Formula & Symmetry & Case & Method & Remark & Result & expt. \\
\hline
InBN$_{2}$ & P3m1 & - & PBEsol & doubtful & static dielectric constant 24 & - \\
Bi$_{3}$LuO$_{4}$Cl$_{4}$ & Amm2 & - & r²SCAN+D4 & - & cell volume per atom 18 Å3/atom & - \\
ordered AlP$_{0.5}$Sb$_{0.5}$ & P3m1 & biaxial ε$_{∥}$ = -1.5%, (0001) plane & PBEsol & without LO-TO splitting & top zone-centre optical mode 418 1/cm & - \\
MoBr3 & Pmmn & - & r²SCAN+rVV10 & - & site magnetic moment (max.) 1.87 μB; magnetisation μ$_{0M}$ 0.00 T; energy of the lowest non-ferromagnetic order relative to the ferromagnetic state -524.1 meV per magnetic atom & - \\
LiSrAlP2 & I-4m2 & - & r²SCAN & - & cell volume per atom 20 Å3/atom & - \\
Li & Fm-3m & +2.4% biaxial strain in the (110) plane & optB86b-vdW & - & calculated electronic band gap 0.0 eV & unstrained Li (bcc, Im-3m): band gap = 0 eV (a metal, no gap) \\
Sc2TcIn & P4/mmm & - & phonons alone in PBEsol, at 300 K & - & electronic mean free path ℓ at T = 300 K 5.0 nm & - \\
sinoite (disilicon dinitride oxide) & - & - & PBE & - & theoretical density 2.73 g cm⁻³; atomization energy per atom 6.17 eV/atom & density = 2.81 g/cm³ (orthorhombic, theoretical density) \\
GaGeP & Pmn21 & - & r²SCAN, averaged at 300 K & - & ⟨m$_{h}$*⟩ 0.18 m_e & - \\
Ni3P4 & P21/c & - & PBE & - & theoretical density 5.16 g cm⁻³; decomposition energy ΔE$_{d}$ (compound minus competing phases) 132 meV atom⁻¹; atomization energy per atom 4.34 eV/atom; density of states at the Fermi level 0.48 per eV per atom & - \\
Al$_{4}$RhMn$_{3}$ & Im$\bar{3}$m & - & r²SCAN & - & enthalpy of formation -0.5 eV/atom & - \\
β-nickel monoaluminide & - & - & WC & - & cell volume per atom 12 Å3/atom & volume = 11.96 Å³/atom (diffraction) \\
Ni$_{2}$TbH$_{6}$ & P4/mmm & - & r²SCAN & - & enthalpy of formation -0.3 eV/atom & - \\
CoAgBa$_{2}$S$_{4}$ & P2$_{1}$/m & - & r²SCAN+rVV10 & - & magnetic moment per atom 0.0 μ_B/atom & - \\
MnZrSiH & P4/nmm & - & PBE & - & magnetic moment per atom 0.5 μ_B/atom & - \\
TiTaSi2 & R-3m & - & PET-OMat-S (machine-learned potential) & - & G$_{VRH}$ 35.42 GPa; Hill Young's modulus E$_{H}$ 97.24 GPa; c$_{11}$ 183.9 GPa; c$_{12}$ 81.23 GPa; c$_{13}$ 118.1 GPa; c$_{33}$ 141.9 GPa & - \\
Bi2MgSe4 & I-4m2 & - & HSE06 & - & calculated electronic band gap 0.7 eV & - \\
α-tin monoxide & P4/nmm & isolated sheet, 1-layer-thick film & optB88-vdW & - & cleavage energy E$_{cl}$ 0.4 J/m2 & - \\
SbBr$_{3}$ (antimony tribromide) & R$\bar{3}$ & - & HSE06+D3 & - & calculated electronic band gap 3.4 eV & - \\
Rb$_{2}$CuCl$_{4}$ (rubidium tetrachlorocuprate) & Cmce & - & PBE & - & magnetic moment per atom 0.0 μ_B/atom & - \\
LaSiAsO$_{6}$ & P312 & - & r²SCAN & - & static dielectric constant 15 & - \\
K2Zn3O4 & C2/c & - & r²SCAN+rVV10 & - & magnetic moment per atom 0.0 μ_B/atom & - \\
VTaN$_{2}$ & P$\bar{6}$m2 & - & PBEsol & - & G$_{VRH}$ 255.0 GPa; Hill Young's modulus E$_{H}$ 615.9 GPa; c$_{11}$ 646.7 GPa; c$_{12}$ 200.0 GPa; c$_{13}$ 149.0 GPa; c$_{33}$ 888.5 GPa & - \\
Al$_{2}$BaTeSe$_{3}$ & C2 & - & HSEsol & - & magnetic moment per atom 0.0 μ_B/atom & - \\